the interface of β-Al₀.₇₅Ga₁.₂₅O₃ with β-Al₁.₂₅In₀.₂₅Ga₀.₅O₃, strained to β-Ga₂O₃ (010) was studied in a dielectric-dependent hybrid+SOC, where its electron barrier from the first layer into the second equals -0.0110 eV, its computed first layer's gap equals 5.78 eV and its computed second layer's gap equals 5.92 eV.
tetragonal NaCaBN₂ (space group I-4m2) was studied in N12, where its lowest optical phonon at the zone centre (negative if imaginary) equals 130.8 cm⁻¹, its mean electronic relative permittivity equals 2.977, its long-wavelength refractive index (mean over directions) equals 1.726 and its birefringence (extraordinary less ordinary index) equals 0.174.
monoclinic Hf₃SnO₇ (space group P2₁/c) was studied in r²SCAN, where its computed band gap equals 2.70 eV.
Within r²SCAN+rVV10 with HSE06 band edges, Pᵢ in fibrous red phosphorus (P) (in the growth that favours it most) is found to have a formation energy with Fermi level in mid gap of 1.23 eV.
L10 VPt (-2% uniaxial strain along [001]) was studied in r²SCAN-L, where its volume equals 14.1 Å³/atom. Experiment gives unstrained VPt (P4/mmm) a volume of 14.08 Å³/atom (diffraction).
Sr6HfSe8 (space group Fm-3m) was studied in r²SCAN+rVV10, where its net moment equals 0.00 μB/atom.
Within GGA-PBEsol, hexagonal ScRhGe (space group P-62m) (-1.6% uniaxial strain along [11-20]) is found to have a density of states within about 0.2 eV of the Fermi level of 0.395 states/eV per atom, an energy relative to the unstrained cell of 2.604 meV/atom and a uniaxial stress, positive in tension of -3.178 GPa.
CsRb2Tl3F6 (space group C2/m) was studied in r²SCAN, where its energy above hull equals 34 meV/atom, its cohesive energy equals 3.48 eV/atom, its density equals 6.24 g/cm³ and its formation energy with spin-orbit coupling equals -2.296 eV/atom.
Within r²SCAN+rVV10, BaYbCdSbP (space group Cmc21) is found to have a colour CIELAB (L*) of 67, a colour CIELAB (a*) of -1, a colour CIELAB (b*) of -4 and a colour CIELAB (C*) of 4.
Within r²SCAN, Mo(Ti) in hexagonal Ti₂GaN (space group P6₃/mmc) (1 in 16) is found to have a substitution energy of 1.95 eV.
Inᵢ in monoclinic AuInS (space group P2₁/c) (in the growth that favours it most) was studied in r²SCAN with HSE06 band edges, where its formation energy with Fermi level in mid gap equals 1.77 eV.
cubic CuAl₅S₈ (space group F-43m) (at 600 K) was studied in r²SCAN, where its frequency below which heat is carried in 100 nm grains (50%) equals 76 cm-1 and its frequency below which heat is carried in 100 nm grains (90%) equals 222 cm-1.
tetragonal Rh₂HfIn (space group I4/mmm) was studied in r²SCAN, where its volume equals 16.6 Å³/atom.
Within HSE06+SOC, electron transport in orthorhombic Ag₂HgGeSe₂S₂ (space group Fmm2) is found to have a Seebeck coefficient at 600 K (doping 1e+18 per cm³) of -314 μV/K, a Seebeck coefficient at 600 K (doping 1e+19 per cm³) of -141 μV/K and a Seebeck coefficient at 600 K (doping 1e+20 per cm³) of -48 μV/K.
cubic BaInO₃ (space group Pm-3m) was studied in MACE-MPA-0 (machine-learned potential), where its volume equals 15.7 Å³/atom.
trigonal KRhAu₃C₆N₆ (space group P312) was studied in r²SCAN, where its computed band gap equals 0.00 eV.
Within r²SCAN, monoclinic Ca₃Al₂Si₄ (space group C2/m) is found to have a colour CIELAB (L*) of 76, a colour CIELAB (a*) of 0.00, a colour CIELAB (b*) of 0.00 and a colour CIELAB (C*) of 0.00.
Within r²SCAN+rVV10, monoclinic TlAgBiCl₆ (space group C2) is found to have an electron mass (at 4° from [101]) of 3.1 m_e, an electron mass (along b) of 4.7 m_e and an electron mass (at 8° from [10−1]) of 15 m_e.
orthorhombic BiInO₃ (bismuth indate) (space group Pnma) was studied in r²SCAN, where its electron Frohlich coupling equals 2.18, its electron polaron binding equals 113 meV, its electron polaron mass equals 1.0 m_e, its hole Frohlich coupling equals 4.77, its hole polaron binding equals 256 meV and its hole polaron mass equals 12 m_e.
hexagonal CsCo₂₄Ge₂₆ (space group P6/mmm) was studied in r²SCAN, where its net moment equals 0.00 μB/atom.
a CaZnF₄(101) (I4₁/a)/YCuS₂(100) (Pnma) junction was studied in r²SCAN+rVV10 with HSE06 band edges, where its valence offset (film less substrate) equals -4.68 eV and its conduction offset (film less substrate) equals 0.491 eV.
Within r²SCAN+rVV10, orthorhombic BiSeBr (bismuth selenide bromide) (space group Pnma) is found to have a bulk over shear modulus of 2.53, a longitudinal sound speed of 2.23 km/s, a transverse sound speed of 1.13 km/s, a mean sound speed of 1.27 km/s, a Debye temperature of 122 K and a minimum lattice thermal conductivity of 0.26 W/(m K).
trigonal NaLiOsBr₆ (space group P-31c) was studied in r²SCAN+rVV10, where its largest spin moment within a sphere equals 1.23 μB.
PtAu2Bi6 (space group P-31m) was studied in r²SCAN+rVV10, where its interband ε2 (0.5 eV) equals 112, its interband ε2 (0.75 eV) equals 90, its interband ε2 (1 eV) equals 69, its interband ε2 (1.25 eV) equals 49, its interband ε2 (1.5 eV) equals 36 and its interband ε2 (2 eV) equals 22.
tetragonal Cd₄S₂SeTe (space group P-4m2) was studied in GGA-PBEsol, where its lowest optical phonon at the zone centre (negative if imaginary) equals 31.93 cm⁻¹, its mean lattice thermal conductivity at 300 K equals 4.554 W/(m K), its lattice thermal conductivity across the c axis at 300 K equals 5.034 W/(m K), its lattice thermal conductivity along the c axis at 300 K equals 3.593 W/(m K) and its mean lattice thermal conductivity at 300 K with a single isotope of each element equals 4.624 W/(m K).
orthorhombic Ca₂NpTcN₅ (space group Cmc2₁) was studied in r²SCAN, where its volume equals 13.7 Å³/atom.
ScIr6Ga5 (space group Cmmm) was studied in r²SCAN, where its mean Bader charge (Sc) equals 1.60 e, its mean Bader charge (Ir) equals -0.96 e and its mean Bader charge (Ga) equals 0.84 e.
Within r²SCAN, double perovskite strontium yttrium tantalate is found to have a strongest Raman line of 800 cm-1, a strongest Raman line percent of area of 18, a strongest Raman line efficiency of 39 ×10⁻⁹ per cm per sr, a total Raman efficiency of 220 ×10⁻⁹ per cm per sr and a mean electronic permittivity of 4.04.
Within r²SCAN+rVV10, orthorhombic Na₂AsTe₂ (space group P2₁2₁2₁) is found to have an electron mass (along c) of 0.71 m_e, an electron mass (along a) of 0.85 m_e and an electron mass (along b) of 2.9 m_e.
Within LAK, MgZn5S5Se (space group Cm) is found to have a computed band gap of 3.06 eV.
Within r²SCAN, tetragonal Ba₂Ag₄Zn₃Sn (space group P-4m2) is found to have a states at the Fermi level of 0.44 per eV per atom.
trigonal Sc₂Ti₃N₄ (space group P-3m1) (+2% biaxial strain in the (0001) plane) was studied in GGA-PBEsol, where its density of states within about 0.2 eV of the Fermi level equals 0.474 states/eV per atom, its energy relative to the unstrained cell equals 12.52 meV/atom and its mean in-plane stress, positive in tension equals 9.197 GPa.